DFT results

In experiments on EuF2 (Fm-3m), the formation enthalpy is -1188 kJ/mol (298 K, Knudsen effusion with gas dissociation energy). fluorite EuF2 was studied in PBE, where its E_form equals -3.76 eV per atom.
Within r²SCAN+U, Mn2KO4 (space group P21) is found to have an E_form of -1.73 eV per atom.
BiYLi2I6 (space group P21/m) was studied in r²SCAN+D4, where its E_form equals -1.21 eV per atom.
Measurements on Pb2O3 (P21/c) find a formation enthalpy of -491.7 kJ/mol (298 K). Pb2O3 (space group Pcc2) was studied in r²SCAN, where its E_form equals -0.85 eV per atom.
Within r²SCAN, Ga3Al3As4Sb2 (space group Cm) is found to have an E_form of -0.42 eV per atom.
YSrSi2 (space group Amm2) was studied in r²SCAN, where its E_form equals -0.62 eV per atom.
Within r²SCAN+rVV10, LiSc4Se5 (space group R-3m) is found to have an E_form of -1.84 eV per atom.
Within r²SCAN, CuLi2K3S3 (space group Pmmn) is found to have an E_form of -1.21 eV per atom.
Within PBE, Ta5Ge3B (space group P63/mcm) (spin-restricted) is found to have an E_form of -0.45 eV per atom.
ZrCdBi2O6 (space group R3) was studied in HSE06, where its E_form equals -1.80 eV per atom.
Within r²SCAN+rVV10, TaRbS3 (space group P63mc) is found to have an E_form of -1.31 eV per atom.
Within r²SCAN, GaSi3P (space group Pmn21) is found to have an E_form of -0.20 eV per atom.
Experiment gives Fe2Ca2O5 (Pnma) a formation enthalpy of -2140 kJ/mol (298 K, thermochemical tables). Within PBE, Fe2Ca2O5 (space group Ima2) is found to have an E_form of -2.08 eV per atom.
VO2F (space group Pnma) was studied in r²SCAN+rVV10, where its E_form equals -2.66 eV per atom.
Experimentally, Na2SO4 (Fddd) has a formation enthalpy of -1391 kJ/mol (298 K). Na2SO4 (space group I-4) was studied in PBE, where its E_form equals -1.74 eV per atom.
Within r²SCAN, KTbTe4 (space group P4/nbm) is found to have an E_form of -1.11 eV per atom.
Au4MgAs2 (space group R-3m) was studied in r²SCAN, where its E_form equals -0.09 eV per atom.
TaPbS2 (space group P-6m2) was studied in optB86b-vdW, where its E_form equals -0.91 eV per atom.
KCl2F (space group R3m) was studied in HSE06, where its E_form equals -1.38 eV per atom.
ordered Cs0.5Rb0.5O (space group Pmmn) was studied in r²SCAN, where its E_form equals -1.12 eV per atom.
SnRu2Lu (space group Fm-3m) was studied in PET-OMAD-S (machine-learned potential), where its E_form equals -0.41 eV per atom.
Within PBE, Ru2MnNb (space group Fm-3m) is found to have an E_form of -0.15 eV per atom.
Experiment gives TiS (P63/mmc) a formation enthalpy of -65 kcal/mol (298 K). TiS (space group P-6m2) was studied in r²SCAN, where its E_form equals -1.65 eV per atom.
Within PBE, Zr2VN3 (space group P-3m1) (remark: doubtful) is found to have an E_form of -1.45 eV per atom.
Measurements on Ga2Y (P6/mmm) find a formation enthalpy of -204.3 kJ/mol (powder, high-temperature direct synthesis calorimetry). Within PBE, Ga2Y (space group P6/mmm) is found to have an E_form of -0.67 eV per atom.
When PbLi (Pm-3m) is measured, the formation enthalpy is -61.2 kJ/mol (β-brass type, 298 K). β-PbLi (space group Pm-3m) was studied in LDA, where its E_form equals -0.33 eV per atom.
Within r²SCAN+D3(BJ), WTiSe4 (space group P-6m2) is found to have an E_form of -0.87 eV per atom.
Within r²SCAN, TaHfH4 (space group I41/amd) is found to have an E_form of -0.31 eV per atom.
LiGa2 (space group I4/mmm) was studied in r²SCAN, where its E_form equals -0.11 eV per atom.
Within HSE06, ThPb2O4 (space group P-3m1) is found to have an E_form of -2.27 eV per atom.
LuNaKF5 (space group Ama2) was studied in r²SCAN+rVV10, where its E_form equals -3.70 eV per atom.
AsCl3 (space group P212121) was studied in r²SCAN+rVV10, where its E_form equals -0.91 eV per atom.